Computed values

r2SCAN+rVV10 predicts that MoTiBr₆ (No. 22) has a largest site-resolved magnetic moment of 2.12 Bohr magnetons, a saturation magnetic polarisation J_s of 0.00 T and an energy change from FM to the most stable non-FM ordering of -14 meV per magnetic atom.
r2SCAN+U gives Mg4CoO5 (I4/m) a largest site-resolved magnetic moment of 2.59 Bohr magnetons, a saturation magnetic polarisation J_s of 0.00 T and an energy change from FM to the most stable non-FM ordering of -33 meV per magnetic atom.
r2SCAN+rVV10 gives hexagonal CsMnF3 (P63/mmc) a largest site-resolved magnetic moment of 4.24 Bohr magnetons, a saturation magnetic polarisation J_s of 0.00 T and an energy change from FM to the most stable non-FM ordering of -32 meV per magnetic atom. Experiment gives CsMnF3 (Pm-3m) an ordered moment of 4.77 μB (for Mn, 10 K, neutron powder diffraction).
r2SCAN gives MnNdSiF (No. 129) (remark: 4f moments left out) a largest site-resolved magnetic moment of 3.54 Bohr magnetons, a saturation magnetic polarisation J_s of 0.00 T, an absolute value of the spin polarization at E_F of 0.0 % and an energy change from FM to the most stable non-FM ordering of -171 meV per magnetic atom.
r2SCAN+rVV10 gives MgGd (No. 123) a largest site-resolved magnetic moment of 7.52 Bohr magnetons, a saturation magnetic polarisation J_s of 0.00 T, an absolute value of the spin polarization at E_F of 0.0 % and an energy change from FM to the most stable non-FM ordering of -10 meV per magnetic atom. In the lab, MgGd (Pm-3m) shows a net moment of 2.5 μB/atom (roughly, the net moment of a canted state, at a low temperature, by magnetisation measurements).
r2SCAN predicts that double perovskite OsCrSr₂O₆ (No. 148) has a largest site-resolved magnetic moment of 2.21 Bohr magnetons, a saturation magnetic polarisation J_s of 0.00 T and an energy change from FM to the most stable non-FM ordering of -270 meV per magnetic atom. Experimentally, it has an ordered moment of 2.03 μB (for Cr, give or take 0.3, at 2 K, by neutron diffraction, on a powder) and a saturation moment per atom of 0.022 μB (polycrystal, 4.5 K, vibrating-sample magnetometry up to 35 T).
r2SCAN predicts that TbTiSi (P4/nmm) (remark: 4f moments left out) has a largest site-resolved magnetic moment of 0.69 Bohr magnetons, a saturation magnetic polarisation J_s of 0.08 T, an absolute value of the spin polarization at E_F of 28 % and an energy change from FM to the most stable non-FM ordering of 41 meV per magnetic atom. Measurements on TbTiSi (P4/nmm) find an ordered moment of 8.5 μB (for Tb, give or take 0.3, at 2 K, by neutron diffraction, on a powder).
PBE gives CeHSe (P63/mmc) a largest site-resolved magnetic moment of 0.85 Bohr magnetons, a saturation magnetic polarisation J_s of 0.21 T, an absolute value of the spin polarization at E_F of 100 % and an energy change from FM to the most stable non-FM ordering of 7 meV per magnetic atom.